{"compound": "WAs2", "space_group": "Cmc21", "method": "r2SCAN", "volume [Å³ per atom]": 17.1}
{"compound": "ScTi2N3", "space_group": "P-3m1", "method": "r2SCAN", "volume [Å³ per atom]": 10.0}
{"compound": "MnCo5Al6", "space_group": "Cmmm, No. 65", "method": "PET-OMat-S (machine-learned potential)", "volume [Å³ per atom]": 11.7}
{"compound": "BaIn2PbCl6", "space_group": "R3, No. 146", "method": "PBEsol", "volume [Å³ per atom]": 34.0}
{"compound": "RbK2PuO5", "space_group": "Immm, No. 71", "method": "r²SCAN+U", "volume [Å³ per atom]": 18.4}
{"compound": "beta-white P", "system": "at p = 0.5 GPa", "experiment": "P (P-1) at ambient pressure: volume = 26.47 Å³/atom (158 K, diffraction)", "method": "r²SCAN+D3(BJ)", "volume [Å³ per atom]": 24.7}
{"compound": "BaNiSnGe2", "space_group": "I4mm, No. 107", "method": "r2SCAN", "volume [Å³ per atom]": 22.1}
{"compound": "KLiCuTaS4", "space_group": "Ama2, No. 40", "method": "r2SCAN", "volume [Å³ per atom]": 25.2}